Experimental results

composition, source, volume of the conventional unit cell [Å³]
"ErAl20V2 (Fd-3m, 184 atoms per cell, diffraction)", experimental, 3060
"K2TiF6 (P-3m1, Z = 1, diffraction)", experimental, 131.7
"Mg4Pd7As6 (Im-3m, 34 atoms per cell, powder X-ray diffraction)", experimental, 563
"C5H11Cl3GaSe (P-1, Z = 2, 120 K, diffraction)", experimental, 534.8
"Bi4B2O9 (P21/c, 60 atoms per cell, diffraction)", experimental, 812.8
"CeCd (Pm-3m, Z = 1, diffraction)", experimental, 57.51
"CuS (P63/mmc, 12 atoms per cell, 295 K, diffraction)", experimental, 203.5
"SrCuBi (P63/mmc, Z = 2, single crystal, single-crystal X-ray photographs)", experimental, 163.4
"FeZrF6 (ordered ReO3 type, cubic, Fm-3m, 32 atoms per cell, 298 K)", experimental, 528.7
"Bi3Se4 (R-3m, hexagonal axes, 21 atoms per cell, powder XRD)", experimental, 626
"BaAg (Pnma, 8 atoms per cell, diffraction)", experimental, 286.9
"SiC (4H, P63mc, Z = 4)", experimental, 82.72
"YSn3 (Pm-3m, 4 atoms per cell, experimental value quoted from Kawashima et al.)", experimental, 101.7
"Pd2MnSb (L21, Fm-3m, Z = 4, 298 K)", experimental, 264.5
"BaTiSi3O9 (benitoite, P-6c2, Z = 2)", experimental, 374
"CuC6O4N8H6 (P21/c, 50 atoms per cell, 293 K, diffraction)", experimental, 521.8